DFT results

compound & space group & system & experiment & functional & cell volume per atom [Å³ per atom] \\
\hline
pyrochlore Nd$_2$O$_7$Zr$_2$ & - & - & volume 13.86 Å³/atom (diffraction) & r2SCAN & 14.0 \\
FrPrTe$_2$ & R$\bar{3}$m & - & - & r2SCAN+rVV10 & 42.7 \\
RhSn$_3$Y & I4mm & - & - & r2SCAN & 24.3 \\
Cd$_5$Se$_4$Te$_4$Zn$_3$ & R3m & - & - & MACE-MPA-0 (machine-learned potential) & 30.9 \\
B$_2$O$_9$S$_2$ & C2 & 3 GPa & - & r2SCAN+D3(BJ) & 9.8 \\
AsHf$_4$PSc$_2$ & C2/m & 2/2 SL & - & HSE06 & 20.1 \\
AgPSe & Pnma & - & - & r2SCAN & 22.8 \\
HgPbSe$_6$Sn$_4$ & P2/m & +1% equibiaxial strain in (010) & - & r2SCAN & 27.3 \\
B$_6$Ta$_2$Ti & P6/mmm & - & - & SCAN & 8.8 \\
BaPbTi2O6 & Amm2 & +2.4% uniaxial strain along [010] & - & SCAN & 12.9 \\
Bi₄TeSeS & R3m & 1/1 superlattice & - & LDA & 29.6 \\
CoInRuZr & F$\bar{4}$3m & - & - & r2SCAN-L & 16.2 \\
AsCaNaO$_4$ & I$\bar{4}$ & - & AsCaNaO4 (Pnma): volume 14.32 Å³/atom (173 K, diffraction) & PBEsol & 17.6 \\
Ag$_2$BaSSe$_3$V & P1 & - & - & r2SCAN+rVV10 & 25.1 \\
KNbO$_3$ & Pm$\bar{3}$m & - & KNbO3 (P4mm): volume 12.98 Å³/atom (diffraction) & revPBE+D3 & 12.9 \\
SrMgZnAl & F-43m & at 1.5 GPa & - & PBEsol & 22.0 \\
C$_2$La$_2$Se & C2/c & - & - & HSE06 & 21.7 \\
wurtzite HgS & - & - & HgS (F-43m): volume 25.05 Å³/atom (diffraction) & r2SCAN & 26.2 \\
Cd$_2$Cs$_2$SnTe$_4$ & C2/m & - & - & r2SCAN+rVV10 & 37.6 \\
Ni$_2$O$_7$V$_2$ & P2$_1$/c & - & volume 11.33 Å³/atom (diffraction) & r2SCAN+rVV10 & 11.0 \\
CoGaLa$_2$O$_6$ & R$\bar{3}$ & - & - & r2SCANh & 11.2 \\
As$_4$Cu$_2$Mg$_2$Sr$_3$ & P$\bar{3}$m1 & - & - & r2SCAN & 23.4 \\
Ag$_3$Ga & Pm$\bar{3}$m & +0.8% equibiaxial strain in (111) & - & PBEsol & 16.5 \\
orthorhombic BFe$_3$ & Pnma & - & - & r2SCAN & 10.0 \\